DFT results

Crystal & Symmetry & Functional & ε_∞ (r2SCAN) & measured \\
\hline
tetragonal BaBe₂N₂ & I4/mcm & DFT-r2SCAN & 5.08 & - \\
monoclinic AlPO₄ & P2 & DFT-r2SCAN & 2.29 & AlPO4 (P3221): electronic permittivity = 2.32 (in the basal plane, optical value quoted from Weber's handbook) \\
monoclinic ordered ZrSe₀.₅S₂.₅ & Pm & DFT-r2SCAN & 7.43 & - \\
orthorhombic CdZn₂O₃ & Imm2 & DFT-r2SCAN & 5.63 & - \\
zinc blende MgS & - & DFT-r2SCAN & 3.76 & MgS (rock-salt, Fm-3m): electronic permittivity = 5.11 \\
trigonal WBSe₃ & P3̄m1 & DFT-r2SCAN & 9.99 & - \\
Ca7Ge4Cl28 & P-1 & DFT-r2SCAN & 2.58 & - \\